| formula | symmetry | system | measured | functional | result |
|---|---|---|---|---|---|
| Pd2LuSi2 | I4/mmm | - | - | PET-OMAD-S (machine-learned potential) | min. optical phonon freq. at Γ (imag. as negative) 93.02 cm-1; average linear thermal expansion coefficient at 300 K 13.27 ppm/K; Grüneisen constant γ at 300 K 2.243; heat capacity at constant pressure (300 K) 117.35 J/(mol K); third-law entropy at 298.15 K 168.45 J/(mol K) |
| TiNiSi | F-43m | - | - | DFT (PBEsol) | min. optical phonon freq. at Γ (imag. as negative) 304.1 cm-1; average linear thermal expansion coefficient at 300 K 7.121 ppm/K; Grüneisen constant γ at 300 K 1.428; heat capacity at constant pressure (300 K) 65.16 J/(mol K); third-law entropy at 298.15 K 63.96 J/(mol K) |
| Al2CuIr | P-6m2 | - | - | DFT (PBEsol) | min. optical phonon freq. at Γ (imag. as negative) 84.01 cm-1; average linear thermal expansion coefficient at 300 K 11.62 ppm/K; in-plane (⊥ c) coefficient of linear thermal expansion at 300 K 12.28 ppm/K; linear thermal expansion coefficient parallel to the c axis at 300 K 10.29 ppm/K; Grüneisen constant γ at 300 K 2.007; heat capacity at constant pressure (300 K) 94.40 J/(mol K) |
| MoP (molybdenum phosphide) | P-6m2 | - | - | PET-OMAD-S (machine-learned potential) | min. optical phonon freq. at Γ (imag. as negative) 394.6 cm-1; average linear thermal expansion coefficient at 300 K 6.389 ppm/K; in-plane (⊥ c) coefficient of linear thermal expansion at 300 K 8.634 ppm/K; linear thermal expansion coefficient parallel to the c axis at 300 K 1.900 ppm/K; Grüneisen constant γ at 300 K 1.621; heat capacity at constant pressure (300 K) 42.66 J/(mol K) |
| L10 titanium aluminide (TiAl) | - | - | TiAl (δ): standard entropy 52.3 J/(mol K) (298 K); TiAl (L1_0, P4/mmm): linear thermal expansion coefficient 11 10⁻⁶/K | DFT (PBEsol) | min. optical phonon freq. at Γ (imag. as negative) 271.5 cm-1; average linear thermal expansion coefficient at 300 K 9.204 ppm/K; Grüneisen constant γ at 300 K 1.389; heat capacity at constant pressure (300 K) 46.10 J/(mol K); third-law entropy at 298.15 K 48.24 J/(mol K) |
| In2AlP2As | I-4m2 | - | - | DFT (PBEsol) | min. optical phonon freq. at Γ (imag. as negative) 55.30 cm-1; average linear thermal expansion coefficient at 300 K 4.153 ppm/K; Grüneisen constant γ at 300 K 0.562; heat capacity at constant pressure (300 K) 135.06 J/(mol K); third-law entropy at 298.15 K 185.34 J/(mol K) |
| AlGa2P2Sb | I-4m2 | - | - | PET-OMAD-S (machine-learned potential) | min. optical phonon freq. at Γ (imag. as negative) 65.81 cm-1; average linear thermal expansion coefficient at 300 K 3.108 ppm/K; Grüneisen constant γ at 300 K 0.386; heat capacity at constant pressure (300 K) 134.04 J/(mol K); third-law entropy at 298.15 K 175.86 J/(mol K) |
| NbAs (niobium arsenide) | I4_1md | - | heat capacity 46.08 J/(mol K) (Weyl semimetal phase, single crystal, 300 K, thermal relaxation calorimetry) | DFT (PBEsol) | min. optical phonon freq. at Γ (imag. as negative) 150.0 cm-1; average linear thermal expansion coefficient at 300 K 6.160 ppm/K; Grüneisen constant γ at 300 K 1.471; heat capacity at constant pressure (300 K) 45.94 J/(mol K); third-law entropy at 298.15 K 53.64 J/(mol K) |
| L10 ZnPt | P4/mmm | P = 2.5 GPa | - | DFT (PBEsol) | min. optical phonon freq. at Γ (imag. as negative) 165.9 cm-1; average linear thermal expansion coefficient at 300 K 10.10 ppm/K; Grüneisen constant γ at 300 K 2.274; heat capacity at constant pressure (300 K) 49.00 J/(mol K); third-law entropy at 298.15 K 73.48 J/(mol K) |
| KLiTe | P4/nmm | - | - | DFT (PBEsol) | min. optical phonon freq. at Γ (imag. as negative) 68.48 cm-1; average linear thermal expansion coefficient at 300 K 29.01 ppm/K; in-plane (⊥ c) coefficient of linear thermal expansion at 300 K 29.48 ppm/K; linear thermal expansion coefficient parallel to the c axis at 300 K 28.09 ppm/K; Grüneisen constant γ at 300 K 1.385; heat capacity at constant pressure (300 K) 72.87 J/(mol K) |
| Bi2Mg2Ca | P-3m1 | - | - | DFT (PBEsol) | min. optical phonon freq. at Γ (imag. as negative) 57.80 cm-1; average linear thermal expansion coefficient at 300 K 15.62 ppm/K; in-plane (⊥ c) coefficient of linear thermal expansion at 300 K 13.64 ppm/K; linear thermal expansion coefficient parallel to the c axis at 300 K 19.57 ppm/K; Grüneisen constant γ at 300 K 1.320; heat capacity at constant pressure (300 K) 121.65 J/(mol K) |
| AlBAs2 | P-4m2 | - | - | PET-OMAD-S (machine-learned potential) | min. optical phonon freq. at Γ (imag. as negative) 111.2 cm-1; average linear thermal expansion coefficient at 300 K 4.023 ppm/K; in-plane (⊥ c) coefficient of linear thermal expansion at 300 K 1.421 ppm/K; linear thermal expansion coefficient parallel to the c axis at 300 K 9.227 ppm/K; Grüneisen constant γ at 300 K 0.577; heat capacity at constant pressure (300 K) 82.32 J/(mol K) |